Laboratory data

composition, source, unit cell volume [Å³]
"CoBe12 (ThMn12 type, I4/mmm, Z = 2)", lab-measured, 222.5
"Ca (β, hcp, P63/mmc, 2 atoms per cell)", lab-measured, 89.44
"K2NaInAs2 (Ibam, Z = 4, diffraction)", lab-measured, 702.1
"K2ZnC4N4 (Fd-3m, Z = 8, diffraction)", lab-measured, 1972
"K2C2 (I41/acd, Z = 8)", lab-measured, 844
"MnFe2O4 (Fd-3m, 56 atoms per cell, quenched from 1400 C)", lab-measured, 617.8
"TaN (ε, hexagonal, P-62m, 6 atoms per cell)", lab-measured, 67.82
"AuZn (B2 (CsCl type), Pm-3m, 2 atoms per cell)", lab-measured, 31.14
"Lu2Te2S2O13 (P-1, 38 atoms per cell, 100 K, diffraction)", lab-measured, 542.6
"K2S2O5 (P21/m, Z = 2, diffraction)", lab-measured, 315
"Ba2NiTeO6 (R-3m, hexagonal axes, 60 atoms per cell, diffraction)", lab-measured, 832.2
"SmBa2SbO6 (Fm-3m, Z = 4)", lab-measured, 618.5
"PAuS4 (P-1, Z = 2, diffraction)", lab-measured, 318
"C10H8CuN2O2S2 (P-1, 25 atoms per cell, 150 K, diffraction)", lab-measured, 273.5
"BiI3 (BiI3 type, rhombohedral, R-3, Z = 6, hexagonal axes)", lab-measured, 1007
"ScBrO (Pmmn, Z = 2)", lab-measured, 122.2